Simulation summary

- CuGa3O6 (R-3): r2SCAN theoretical minimum vertical gap between the valence and conduction bands 0.75 eV
- beta-NaFeO2: r2SCAN+U largest local moment 3.70 Bohr magnetons, μ_0M_s 0.00 T, ferromagnetic stabilization energy relative to the lowest competing magnetic order -281.6 meV per magnetic atom [experiment: ordered moment = 4.2 μB (β, for Fe, 290 K); NaFeO2 (R-3m): saturation moment per atom = 1.25 μB (in a saturating field, pulsed-field magnetization to 25 T)]
- rhombohedral Y4Ir2Ag (R-3m): r2SCAN unscreened Drude plasma energy 4.23 eV, smallest principal value of unscreened ħω_p 4.06 eV, energy of the lowest plasmon mode 11.65 eV, plasmonic FOM (−Re ε/Im ε) at 633 nm 0.20, total solar absorptance of an opaque surface 48 %, VLT (10 nm film) 38 %
- rhombohedral Ca2IrZn (R3m): r2SCAN+rVV10 Ca 3d PDOS at EF (states/eV/Ca atom) 0.43, Ir 5d PDOS at EF (states/eV/Ir atom) 0.52, Zn 3d PDOS at EF (states/eV/Zn atom) 0.023
- monoclinic CuWO4(001) slab (P21/c), t_film = 10.5 Å: HSE06 (remark: not the ground state) maximum local spin moment 0.779 Bohr magnetons
- orthorhombic Li3CoO4 (Cmmm), at the lattice parameters of Li3IrO4: HSE06 maximum local spin moment 1.695 Bohr magnetons
- rhombohedral RbYS2 (R-3m), Cl on the S site: r2SCAN+rVV10 with HSE06 band edges E(+/0) - E_VBM 3.20 eV, donor ionization energy (+/0) 0.07 eV
- Ca2AgAs (Fm-3m): PBEsol+D3 (remark: without LO-TO splitting) maximum zone-center phonon frequency (no LO-TO splitting) 188 1/cm
- RuAgO3 (Pmmm): PBEsol+DMFT max. long-lived d moment (PM state) 0.465 Bohr magnetons, instantaneous d-shell moment (maximum over sites) 1.622 Bohr magnetons, ratio of the quasiparticle effective mass to the band mass 1.315
- tetragonal Sc2ZrWO8 (I-4): r2SCAN net magnetic moment μ 0.00 μB per atom
- MnTiNbAu (P4mm): PET-OMat-S (machine-learned potential) lowest zone-center optical phonon frequency (negative if imaginary) 104.9 1/cm
- tetragonal LuCr2Zn4 (I4/mmm), double counting: fixed, bands: r2scan, kelvin: 600: r2SCAN+DMFT at 600 K with a fixed double counting smaller of the magnetic-ion shares of the valence and conduction band edge states in DMFT, taken as 0 when no gap exists or a wide band sets it 0.00 %
- LiBO2 (I-42d), interstitial O: r2SCAN with HSE06 band edges 0–0 transition energy for electron capture starting from charge state -1 4.61 eV, Franck–Condon shift for electron capture at charge -1 3.38 eV
- cubic Co20Al3B6 (Fm-3m): r2SCAN bulk elastic modulus 223 GPa
- orthorhombic ordered Ge2.5Si0.5C2 (Imm2): vdW-DF3-opt2 density of electronic states g(E) within roughly 0.2 eV on either side of the Fermi level 0.246 states/eV per atom
- orthorhombic GeH2ClI (Pna21), at 8 GPa: HSE06+D3 V/N 16.8 Å³/atom